First-principles data

WCu2Ni (P4/mmm) / GGA-PBEsol / wavenumber of the lowest-lying optical phonon at the Brillouin zone centre (negative if imaginary) 77.34 1/cm
SrMg₂Zn₂Ge₂ (R3̄m, #166) / r²SCAN / real part of the dielectric function at 633 nm 6.7 / imaginary permittivity ε″ at 633 nm 25
ordered Hf₀.₅Ti₀.₅CuSi₂ (P4mm, #99) / r²SCAN / average volume per atom 14.3 Å³ per atom
V5Pt (Cmmm) / MACE-MPA-0 (machine-learned potential) / B0 215 GPa
monoclinic silicon monoarsenide, under an applied pressure of 1.5 GPa / HSE06+D3(BJ) / theoretical minimum vertical band gap 1.040 eV; vs experiment: SiAs (C2/m) at ambient pressure: band gap 1.45 eV (powder, diffuse reflectance)
rhombohedral bismuth telluride (0001) with a hexagonal strontium(0001) overlayer / r²SCAN+rVV10 (remark: this method failed a lab check: work of separation) / work of separation W_sep 1.26 J/m²
Cu₇S₄ (Pnma, #62) / r²SCAN / L* (CIELAB colour) 61 / CIE 1976 a* coordinate 0.00 / CIE 1976 b* coordinate -6 / C* 6
Ca₆TeS₄ (Cmcm, #63) / r²SCAN+rVV10 / cohesive energy 4.63 eV per atom / crystallographic density Dx 2.96 g/cm^3 / E_form (SOC) -2.072 eV per atom
BaGa₂Si₂ (Cmcm, #63) / r²SCAN+SOC / N(E) within ~0.2 eV of EF 0.131 states/eV per atom
TlCuRhCl6 (C2) / r²SCAN+rVV10 / effective density of states at the valence band edge at room temperature 1e+20 cm⁻³ / energy offset ΔE to the next same-spin valence band 0.21 eV / ΔE to VB top of opposite spin 0.18 eV
TlHgAsS3 (Cmce) / r²SCAN+rVV10 (remark: without LO-TO splitting) / maximum zone-center phonon frequency (no LO-TO splitting) 383 1/cm
HgCrCl₂ (C2/m, #12) / r²SCAN+U+rVV10 shifted to the HSE06 gap / threshold energy for direct absorption of 1 per micrometer 2.98 eV / theoretical optical absorption onset relative to Eg 0.25 eV / threshold energy for direct absorption of 10 per micrometer 3.51 eV / direct absorption coefficient at 589 nm 0.00 per μm / ideal solar conversion efficiency of a 0.5 micron thick PV cell without phonon-assisted absorption 4.0 %